Task: estimate the r2SCAN meta-GGA result for Cu₃Sn in which nickel replaces 3 of 30 copper atoms.
Answer: volume change on forming from the elements -10.1 %, heat of formation -0.0192 eV/atom and energy above competing phases 0.040 eV/atom

Task: estimate the PBEsol+DMFT result for HfTaNb₂N₄ in P4mm (remark: doubtful: differences from other cells or methods may come from unequal k-meshes, smearings or other settings).
Answer: electronic heat capacity coefficient γ 7.744 mJ/(mol K²)

Q: What does r2SCAN meta-GGA give for RbFeRhAs₂ in I-4m2?
A: The energy above hull is 49 meV/atom, the cohesive energy is 3.82 eV/atom, the states at Fermi level is 0.03 per eV per atom, the unenhanced Sommerfeld coefficient is 0.40 mJ/(mol K²) and the density is 5.78 g/cm³.

Q: What does r2SCAN meta-GGA give for CaAg2Zn3 in P6/mmm?
A: The energy above hull is 0.0 meV/atom, the cohesive energy is 2.28 eV/atom, the states at Fermi level is 0.39 per eV per atom, the unenhanced Sommerfeld coefficient is 5.46 mJ/(mol K²) and the density is 6.79 g/cm³.

Task: estimate the r2SCAN meta-GGA result for V6MoCr in Cmmm.
Answer: energy above hull 35 meV/atom, cohesive energy 4.66 eV/atom, states at Fermi level 1.16 per eV per atom, unenhanced Sommerfeld coefficient 21.92 mJ/(mol K²) and density 7.03 g/cm³

Q: What does r2SCAN meta-GGA give for ordered Zn₂Ga₀.₅Al₀.₅ in F-43m?
A: The energy above hull is 140 meV/atom, the cohesive energy is 1.91 eV/atom, the states at Fermi level is 0.33 per eV per atom, the unenhanced Sommerfeld coefficient is 2.31 mJ/(mol K²) and the density is 6.34 g/cm³.

Q: What does PET-OMAD-S (machine-learned potential) give for Zr₂RuRh in Fm-3m?
A: The lowest optical phonon at the zone centre (negative if imaginary) is 139.1 cm⁻¹, the mean linear thermal expansion coefficient at 300 K is 9.026 10⁻⁶/K, the mean Grüneisen parameter at 300 K is 2.040, the heat capacity at constant pressure at 300 K is 97.08 J/(mol K) and the entropy at 298.15 K is 143.68 J/(mol K).

Task: estimate the r2SCAN meta-GGA result for Li₂ScTiS₄ in P2/m.
Answer: energy above hull 24 meV/atom, cohesive energy 4.76 eV/atom, states at Fermi level 0.15 per eV per atom, unenhanced Sommerfeld coefficient 2.80 mJ/(mol K²) and density 2.84 g/cm³

Q: What does r2SCAN meta-GGA give for Zr5TaSb2 in I4/mcm?
A: The energy above hull is 34 meV/atom, the cohesive energy is 5.72 eV/atom, the states at Fermi level is 0.90 per eV per atom, the unenhanced Sommerfeld coefficient is 16.96 mJ/(mol K²), the density is 8.18 g/cm³ and the formation energy with spin-orbit coupling is -0.540 eV/atom.

Task: estimate the r2SCAN meta-GGA result for YPd₃Sb₂ in C2/m.
Answer: energy above hull 62 meV/atom, cohesive energy 4.37 eV/atom, states at Fermi level 0.35 per eV per atom, unenhanced Sommerfeld coefficient 4.92 mJ/(mol K²), density 8.88 g/cm³ and formation energy with spin-orbit coupling -0.777 eV/atom

Q: What does r²SCAN+rVV10 give for PtVTe2 in P21/c?
A: The energy above hull is 155 meV/atom, the cohesive energy is 4.40 eV/atom, the states at Fermi level is 0.35 per eV per atom, the unenhanced Sommerfeld coefficient is 3.32 mJ/(mol K²), the density is 8.76 g/cm³ and the formation energy with spin-orbit coupling is -0.365 eV/atom.

Q: What does r²SCAN+rVV10 give for Ac3SnN in Pm-3m?
A: The energy above hull is 0.0 meV/atom, the cohesive energy is 4.92 eV/atom, the states at Fermi level is 0.57 per eV per atom, the unenhanced Sommerfeld coefficient is 6.75 mJ/(mol K²), the density is 9.07 g/cm³ and the formation energy with spin-orbit coupling is -0.963 eV/atom.

Q: What does r2SCAN meta-GGA give for EuYbSi₄N₇ in P6₃mc?
A: The energy above hull is 0.0 meV/atom, the cohesive energy is 5.75 eV/atom, the states at Fermi level is 0.65 per eV per atom, the unenhanced Sommerfeld coefficient is 19.9 mJ/(mol K²) and the density is 5.88 g/cm³.

Task: estimate the r2SCAN meta-GGA result for Li3Rh2Ga3 in R3m.
Answer: energy above hull 0.0 meV/atom, cohesive energy 3.58 eV/atom, states at Fermi level 0.34 per eV per atom, unenhanced Sommerfeld coefficient 6.40 mJ/(mol K²) and density 6.73 g/cm³

Experiment gives Ta2Se (P4/nmm) a Sommerfeld coefficient of 12.39 mJ/(mol K²) (from the low-temperature heat capacity, on a polycrystal) and an electron–phonon coupling constant of 0.61 (layered tetragonal, tP6, ceramic, by McMillan's formula, heat capacity with McMillan equation).
Task: estimate the Eliashberg theory (on r²SCAN's linear response, with PBEsol's spin-orbit correction) result for Ta₂Se in P4/nmm.
Answer: Sommerfeld coefficient γ in r2SCAN, with any correction for spin-orbit coupling 10.42 mJ/(mol K²), electron-phonon coupling λ 0.89, spread of the superconducting gap over the Fermi surface in r2SCAN, with any correction for spin-orbit coupling 41 %, London penetration depth without defects in r2SCAN, with any correction for spin-orbit coupling 127 nm, coherence length without defects 22.4 nm and product of λ and the phonons' mean square energy in r2SCAN, with any correction for spin-orbit coupling 192 meV²

Task: estimate the r²SCAN+rVV10 result for rhombohedral perovskite cesium germanium chloride (CsGeCl3).
Answer: vibrational entropy (50 K) 54.0 J/(mol K), vibrational entropy (100 K) 111.5 J/(mol K), vibrational entropy (200 K) 186.0 J/(mol K), vibrational entropy (298 K) 233.5 J/(mol K), vibrational entropy (600 K) 319.0 J/(mol K) and vibrational entropy (1000 K) 382.5 J/(mol K)

Q: What does r²SCAN+rVV10 give for Ba₁₂PdPt₅ in C2/m?
A: The energy above hull is 1 meV/atom, the cohesive energy is 4.06 eV/atom, the states at Fermi level is 0.47 per eV per atom, the unenhanced Sommerfeld coefficient is 20.0 mJ/(mol K²), the density is 5.66 g/cm³ and the formation energy with spin-orbit coupling is -0.584 eV/atom.

Q: What does r2SCAN meta-GGA give for SrCu5Zn7 in Imm2?
A: The energy above hull is 50 meV/atom, the cohesive energy is 2.55 eV/atom, the states at Fermi level is 0.37 per eV per atom, the unenhanced Sommerfeld coefficient is 11.2 mJ/(mol K²) and the density is 7.50 g/cm³.

Task: estimate the r²SCAN+U result for β-manganese tetraborate (MnB4O7).
Answer: isochoric heat capacity (50 K) 7 J/(mol K), isochoric heat capacity (100 K) 35 J/(mol K), isochoric heat capacity (200 K) 97 J/(mol K), isochoric heat capacity (298 K) 151 J/(mol K), isochoric heat capacity (600 K) 240 J/(mol K) and isochoric heat capacity (1000 K) 275 J/(mol K)

Q: What does PET-OMAD-S (machine-learned potential) give for Ga₃BP₄ in P-4m2?
A: The lowest optical phonon at the zone centre (negative if imaginary) is 87.67 cm⁻¹, the mean linear thermal expansion coefficient at 300 K is 4.554 10⁻⁶/K, the mean Grüneisen parameter at 300 K is 0.681, the heat capacity at constant pressure at 300 K is 166.16 J/(mol K) and the entropy at 298.15 K is 182.40 J/(mol K).

Q: What does PET-OMAD-S (machine-learned potential) give for TiCu₂ in P6/mmm?
A: The entropy at 298.15 K is 92.25 J/(mol K).

Q: What does PBEsol+DMFT give for Hf₂MoVN₂ in Pm?
A: The electronic heat capacity coefficient γ is 9.564 mJ/(mol K²).

Q: What does r2SCAN meta-GGA give for SrCa5Pd6 in Immm?
A: The energy above hull is 30 meV/atom, the cohesive energy is 3.70 eV/atom, the states at Fermi level is 0.35 per eV per atom, the unenhanced Sommerfeld coefficient is 10.0 mJ/(mol K²) and the density is 5.78 g/cm³.

Task: estimate the PBEsol+DMFT result for CoCu in R-3m.
Answer: electronic heat capacity coefficient γ 18.070 mJ/(mol K²)